First-principles data

| Crystal | Symmetry | System | observed | Functional | Remark | Result |
|---|---|---|---|---|---|---|
| ScNiZn | #189 | - | - | r²SCAN | - | stiffness matrix element C11 154 GPa; stiffness matrix element C12 91.6 GPa; stiffness matrix element C13 100 GPa; stiffness matrix element C33 126 GPa; stiffness matrix element C44 41.5 GPa |
| Hf2ZrIr2CuAl3 | #38 | - | - | r²SCAN | - | heat of formation -0.82 eV per atom |
| CoTa4Te4 | #55 | - | - | r²SCAN+rVV10 | - | heat of formation -0.41 eV per atom |
| 3R-ScCuO2 | - | -1.6% [1-100] uniaxial strain | unstrained ScCuO2 (3-layer polytype, R-3m): optical gap = 3.88 eV (powder, UV-vis absorption spectra) | HSE | - | calculated min. direct gap 3.630 eV |
| Ti2Co3NiAl6 | #107 | external pressure of 6 GPa | - | PET-OMAD-S (machine-learned potential) | without LO-TO splitting | highest phonon wavenumber at q = 0 (without LO–TO splitting) 409 cm^-1 |
| zinc orthostannate (100) (Imma) [spinel (110)] deposited on CdZnTe2(100) (P-4m2) [zincblende (110)] | - | - | - | r²SCAN+rVV10 | - | ideal work of separation 0.88 J m-2; minimum atom–atom distance between film and substrate 1.93 angstrom; interface dipole potential -0.17 eV |
| D022 TaNi3 | #139 | - | - | PET-OMat-S (machine-learned potential) | - | lowest zone-center optical phonon frequency (negative if imaginary) 157.8 cm^-1 |
| NdPdGe2 | #63 | - | - | r²SCAN | - | ⟨ε_2^inter⟩ (800–2500 nm) 32 |
| Zr2RuSi2 | C2/m | 99Ru Mössbauer spectrum | - | r²SCAN | - | Ru isomer shift δ (vs. Ru metal) -0.20 mm/s; Mössbauer quadrupole coupling of ruthenium 0.34 mm/s; V_zz at the Ru nucleus 4.41 ×10²¹ V/m²; Ru-site field-gradient asymmetry parameter 0.03 |
| Nb4SeS3 | #187 | - | - | GGA-PBEsol | - | net magnetic moment μ 0.00 Bohr magnetons per atom |
| Ba4Pd | Pm-3m | on the lattice of Ba4Ni | - | WC | - | electronic density of states near the Fermi level (within about 0.2 eV) 0.855 states/eV per atom |
| Na2BaFeV2O8 | #12 | - | - | r²SCAN+U | - | O 2p PDOS per atom integrated over occupied states 5.0; normalized first moment of the occupied O 2p projected density of states about the VBM -4.15 eV |
| Sc2Rh5GeB2 | P4/mbm | - | - | r²SCAN + spin-orbit coupling | The undoped crystal's own electrons and holes change the coefficient by 10 μV/K or more up to 10²¹ per cm³ at 300 K, up to 10²¹ at 600 K and up to 10²¹ at 900 K, and the second set's often at heavier doping and lower temperature too. Those values, of which some even have their sign reversed, hang on the overlap, and on giving electrons and holes the same relaxation time. r2SCAN can close a real gap. HSE06 gives these bands no gap | σ_aa/τ at zero doping and T = 300 K 48 ×10¹⁸ per Ω m s; σ_aa/τ at zero doping and T = 600 K 47 ×10¹⁸ per Ω m s; σ_aa/τ at zero doping and T = 900 K 48 ×10¹⁸ per Ω m s; intrinsic σ/τ along c at 300 K 420 ×10¹⁸ per Ω m s; intrinsic σ/τ along c at 600 K 420 ×10¹⁸ per Ω m s; intrinsic σ/τ along c at 900 K 420 ×10¹⁸ per Ω m s |
| Mo3Te2Se4 | P-6m2 | - | - | r²SCAN+rVV10 | has imaginary modes | frequency of the most unstable phonon mode -9 cm^-1; max. phonon frequency 347 cm^-1 |
| CrV2O6 | #2 | - | - | r²SCAN+U shifted to the HSE06 gap | - | long-wavelength limit of the optical refractive index n_∞ 2.21; ε_∞ 4.86; refractive index at 589 nm 2.34; double refraction at long wavelengths 0.175; birefringence (λ = 589 nm) 0.246; direct absorption onset at α = 1 μm⁻¹ 2.52 eV |
| PdAuZn6 | #123 | - | - | r²SCAN | - | real part of the dielectric constant at a wavelength of 633 nm -19; imaginary permittivity ε″ at 633 nm 15 |
| Pd8AgSe2 | Cm | - | - | r²SCAN | - | DOS at E_F 0.53 per eV per atom |
| HgBeS2 | #122 | T = 600 K | - | r²SCAN | - | phonon thermal conductivity along the a axis 1.1 W m-1 K-1; LTC along the b-axis 1.1 W m-1 K-1; lattice thermal conductivity along [001] 1.0 W m-1 K-1 |
| Li2CdSnBr6 | #146 | - | - | GGA-PBEsol | - | lowest zone-center optical phonon frequency (negative if imaginary) 51.53 cm^-1; mean electronic dielectric constant ε_∞ 4.778; polarization-averaged long-wavelength refractive index 2.186 |
| Bi2I4O13 | P212121 | on the r2SCAN structure | - | PBE0 | - | calculated E_g (direct) 5.19 eV |
| Mn2Co2GeSi | #26 | - | - | r²SCAN + spin-orbit coupling | - | spin-only saturation magnetization μ₀M_s 1.24 T |
| Ca2Ge2Te3Se | #6 | - | - | GGA-PBEsol | - | bulk modulus K 48 GPa |
| pavonite (AgBi3S5) | - | electrons as charge carriers | - | HSE06 + spin-orbit coupling | - | S (300 K, doping 1e+18 cm⁻³) -445 μV K⁻¹; S (300 K, doping 1e+19 cm⁻³) -249 μV K⁻¹; S (300 K, doping 1e+20 cm⁻³) -74 μV K⁻¹; S (300 K, doping 1e+21 cm⁻³) -12 μV K⁻¹ |
| ScHf5Zr6 | #65 | - | - | r²SCAN | - | real part of the dielectric constant at a wavelength of 633 nm -6.3; imaginary permittivity ε″ at 633 nm 16 |
| Cr3PdPt12 | #123 | - | - | r²SCAN | - | DOS at E_F 1.26 per eV per atom |
| Ca2TiNbN4 | #10 | - | - | r²SCAN | - | Fermi-level DOS projected onto Ca 3d orbitals (per eV per Ca atom) 0.14; Fermi-level DOS projected onto Ti 3d orbitals (per eV per Ti atom) 0.56; Fermi-level DOS projected onto Nb 4d orbitals (per eV per Nb atom) 0.65; Fermi-level DOS projected onto N 2p orbitals (per eV per N atom) 0.095 |
| double perovskite NaBa2IO6 | - | T = 600 K | - | r²SCAN | - | cubic-to-harmonic force ratio in percent at classical thermal displacements 20; 100 × τ_4ph⁻¹/τ_total⁻¹ for heat-carrying modes 37; percent of lattice heat conduction due to interband phonon tunneling 15 |
| ZrCuIn | #194 | using the ZrAuIn cell parameters | - | MS0 | - | calculated energy band gap 0.00 eV |
| Cs2KZrF6 | #148 | - | - | r²SCAN shifted to the HSE06 gap | - | calculated optical absorption onset relative to E_g 0.17 eV; direct contribution to the absorption coefficient at 589 nm 0.83 per μm; ideal PCE at 0.5 μm absorber thickness (direct transitions only) 14.7 % |
| V5S4 | #87 | neutral vanadium vacancy, 8h position, fractional coordinates 0.3, 0.38, 0, under vanadium-rich conditions | - | r²SCAN | - | energy of formation 0.97 eV |
| rutile SnO2 | - | defect pair of N substituting for O and Nb substituting for Sn | - | HSE | N_O–Nb_Sn(+6) may not be converged; the host may rearrange around N_O–Nb_Sn(+6); shallow levels aren't counted | most positive stable net charge 6 e |
| MnSnTeO6 | #150 | - | - | HSE | - | ε_∞ 3.82; index of refraction (n) 1.95; refractive index anisotropy (Δn) 0.077; below-gap reflectance 0.104; high-frequency polarizability α_∞ 12.5 Å³ per formula unit |